Simulation summary

When Se substituting for Bi in K4Na2AsBi (P-6m2) (1 in 4) is calculated with DFT-HSE06 (remark: doubtful), the net spin magnetisation per cell is 0.253 Bohr magnetons and the largest local spin magnetic moment μ_spin is 0.004 Bohr magnetons.
We ran DFT-r2SCAN on the MoNi3/ZnO(000-1) metal-semiconductor junction and found that its interfacial energy γ is 2.01 J/m^2.
We ran LAK on Mo3NbCN3 (P3m1, no. 156) and found that its density of states within about 0.2 eV of the Fermi energy is 0.314 states/eV per atom.
We ran DFT-r2SCAN on V4MgCu3O14 (P1, no. 1) and found that its heat of formation is -2.11 eV per atom.
We ran a hybrid's calculation of manganese's light (HSE06 ΔSCF on r2SCAN+U's structure, scaled to measurement) on ZnLa2BaO5 (I4/mcm, no. 140) and found that its luminescence energy of divalent manganese is 1.74 eV.
We ran r2SCAN + SOC on Cu2SiSe3 (Cmc21, no. 36) (remark: The undoped crystal's own electrons and holes change the coefficient by 10 μV/K or more up to 10¹⁸ per cm³ at 900 K, and the second set's often at heavier doping and lower temperature too. Those values hang on the gap, and on giving electrons and holes the same relaxation time. r2SCAN usually makes a gap too narrow. HSE06 gives these bands a gap of 1.68 eV) and found that its undoped conductivity σ along lattice vector a divided by scattering time τ at 600 K is 0.00069 ×10¹⁸ per Ω m s, its undoped conductivity σ along lattice vector a divided by scattering time τ at 900 K is 0.026 ×10¹⁸ per Ω m s, its conductivity-to-relaxation-time ratio (undoped, b direction, 600 K) is 0.00063 ×10¹⁸ per Ω m s, its conductivity-to-relaxation-time ratio (undoped, b direction, 900 K) is 0.025 ×10¹⁸ per Ω m s, its relaxation-time-normalized electrical conductivity of the undoped crystal parallel to the c axis at 600 K is 0.0011 ×10¹⁸ per Ω m s and its relaxation-time-normalized electrical conductivity of the undoped crystal parallel to the c axis at 900 K is 0.042 ×10¹⁸ per Ω m s.
When zinc-blende ZnTe(100) on top of tetragonal Sr2ZnN2(001) is calculated with r2SCAN+rVV10 with HSE06 band edges, the Ev(film) - Ev(substrate) is -0.14 eV and the Ec(film) - Ec(substrate) is 0.27 eV.
When holes in the valence band of Ge3AsP2 (C2/m, no. 12) is calculated with r2SCAN + SOC (remark: The undoped crystal's own electrons and holes change the coefficient by 10 μV/K or more up to 10¹⁹ per cm³ at 900 K, and the second set's often at heavier doping and lower temperature too. Those values hang on the gap, and on giving electrons and holes the same relaxation time. r2SCAN usually makes a gap too narrow. HSE06 gives these bands a gap of 1.07 eV), the maximum S²σ/τ at 300 K is 6.4 ×10¹⁰ W/(m K² s), the maximum S²σ/τ at 600 K is 15 ×10¹⁰ W/(m K² s) and the maximum S²σ/τ at 900 K is 22 ×10¹⁰ W/(m K² s).
We ran r2SCAN shifted to the HSE06 gap on SnBeK2F6 (P1, no. 1) and found that its RI at 589 nm (vibration direction 12° from b) is 1.47, its 589 nm index of refraction with vibration direction nearly normal to (001) is 1.49 and its refractive index at 589 nm for light polarized at 40° to a is 1.49.
We ran DFT-PBEsol on Y2C electride (R-3m) (+1.6% biaxial strain in the (0001) plane, other dimensions held) and found that its softest optical mode frequency at q = 0 (negative if unstable) is 130.6 cm⁻¹.
When Zn3Sr (Pmmn, no. 59) is calculated with DFT-r2SCAN, the zz component of the Sr electric-field-gradient tensor in its principal axis system is -2.16 ×10²¹ V/m², the electric field gradient asymmetry η at the strontium nucleus is 0.99, the magnitude of e²qQ/h at the Sr site is 15.9 MHz and the highest Sr NQR frequency is 2.43 MHz.
We ran r2SCAN + SOC on electrons in MgMo2O7 (P21/c) and found that its thermoelectric power (TEP) at 600 K with doping of 1e+18 per cubic centimetre is -769 uV/K, its thermoelectric power (TEP) at 600 K with doping of 1e+19 per cubic centimetre is -571 uV/K, its thermoelectric power (TEP) at 600 K with doping of 1e+20 per cubic centimetre is -372 uV/K and its thermoelectric power (TEP) at 600 K with doping of 1e+21 per cubic centimetre is -176 uV/K.
When amorphous 67HfO2·33SrO is calculated with r2SCAN+rVV10 (remark: a learned potential made the glass; this method failed its lab check; its conductivities tend to be low), the κAF at 300 K is 0.709 W/mK and the thermal diffusivity at 300 K is 0.308 mm²/s.
We ran DFT-r2SCAN on IrHfCaO6 (P-31c, no. 163) and found that its zz component of the O electric-field-gradient tensor in its principal axis system is 7.55 ×10²¹ V/m², its electric field gradient asymmetry η at the oxygen nucleus is 0.15, its magnitude of e²qQ/h at the O site is 4.67 MHz and its highest O NQR frequency is 1.40 MHz.
When NaTlFeBr5 (C2/c) is calculated with DFT-HSE06, the computed minimum direct band gap is 2.48 eV and the computed Eg (with SOC) is 2.39 eV.
When MgRb4P2 (R-3m, no. 166) is calculated with BEEF-vdW, the V/N is 42.9 Å^3/atom.
We ran DFT-r2SCAN on K2NHS2O6 (C2/c, no. 15) and found that its density ρ is 2.52 g/cc. In experiments on it, the density is 2.515 g/cm³.
We ran r2SCAN+rVV10 on Pb2Tl2Se3 (C2/m, no. 12) and found that its average partial charge on thallium by Bader partitioning is 0.45 e, its average partial charge on lead by Bader partitioning is 0.88 e and its average partial charge on selenium by Bader partitioning is -0.89 e.
When C4Se6 (P21/c, no. 14) (at 1 GPa) is calculated with rVV10 (remark: doubtful), the mh* (harmonic average over directions) is 1.826 m0.
When C13H10BrF3N2O2 (P-1, no. 2) is calculated with r2SCAN+rVV10, the effective mass of holes at 5° to the b-axis is 2.1 m0, the hole effective mass at 6° from the a* axis is 20 m0 and the hole mass 3° off the c-axis is 42 m0.
When CuNa5N2 (I4/mmm, no. 139) (+0.5% uniaxial strain along [001]) is calculated with WC, the density of states within about 0.2 eV of the Fermi energy is 0.423 states/eV per atom, the strain energy per atom is 0.205 meV atom⁻¹ and the longitudinal stress in uniaxial tension (+) or compression (−) is 0.556 GPa.
We ran HISS on Pt7Co2 (P-31m, no. 162) (on the lattice of Rh2Pt7) and found that its magnetic moment is 0.85 μB per atom.
When VTlNa2Cl6 (P1, no. 1) is calculated with r2SCAN+U+rVV10, the m*h (7° off [10−1]) is 1.7 m0, the effective mass of holes at 9° to the b-axis is 2.7 m0 and the m*h (10° off [1−11]) is 16 m0.
We ran r2SCAN+rVV10 on Bi3AgPt4Ba2 (P-4m2, no. 115) and found that its (ρλ)_max (worst transport axis) is 28.6 ×10⁻¹⁶ Ω m².